Simulation summary

When cubic molybdenum germanide (MoGe) (P2₁3) is calculated with HSE, the theoretical E_gap is 0.00 eV.
We ran r²SCAN on La2(CN2)3 (R-3c) and found that its theoretical E_gap is 4.09 eV.
We ran PBEsol+DMFT on a sheet of Co2AsTe2 (two layers, turned 180°, Te over Te) and found that its theoretical E_gap is 0.00 eV.
We ran G₀W₀@HSE06 on monoclinic gallium telluride (r2SCAN+rVV10 optimized structure) and found that its theoretical E_gap is 2.05 eV. Experiment gives it a band gap of 1.66 eV (monoclinic layered, photoluminescence).
We ran r²SCAN on Sr4GeSi (R-3m) and found that its theoretical E_gap is 0.54 eV.
When monoclinic C₁₄H₁₉NO (Pc) is calculated with r2SCAN+rVV10, the theoretical E_gap is 4.22 eV.
When OsTe2 (Pa-3) is calculated with HSE, the theoretical E_gap is 0.48 eV.
When monoclinic FeAsSe (P2/m) is calculated with HSE, the theoretical E_gap is 0.00 eV. Experimentally, FeAsSe (arsenopyrite type, P21/c) has a band gap of 0.6 eV (ceramic, thermal gap, from resistivity at 600-900 K, resistivity vs temperature).
We ran SOGGA11 on tetragonal barium tin oxide (Ba₄Sn₃O₁₀) (I4/mmm) and found that its theoretical E_gap is 2.05 eV.
We ran HSE03 on monoclinic magnesium cadmium chloride (MgCdCl₂) (C2/m) and found that its theoretical E_gap is 0.41 eV.
When montroydite (mercuric oxide) is calculated with r2SCAN+D3(BJ), the theoretical E_gap is 1.37 eV. Experiment gives it a band gap of 2.2 eV.
When Sn13C (I-4m2) is calculated with GGA-PBEsol, the theoretical E_gap is 0.00 eV.
We ran HSE on C7H10CuN2O6 (P-1) and found that its theoretical E_gap is 2.89 eV.
When Y3SbSe2 (Immm) is calculated with r2SCAN+rVV10, the theoretical E_gap is 0.00 eV.
When LN-type zinc metastannate is calculated with HSE, the theoretical E_gap is 3.03 eV. In experiments on it, the band gap is 3.4 eV.
When tetragonal Ag₂Pd₂SbAs (P4mm) is calculated with BLYP, the theoretical E_gap is 0.00 eV.